## LiNi6Ge6 (P6/mmm, Z = 3, diffraction)
Experimental results
unit-cell volume: 515.1 Å³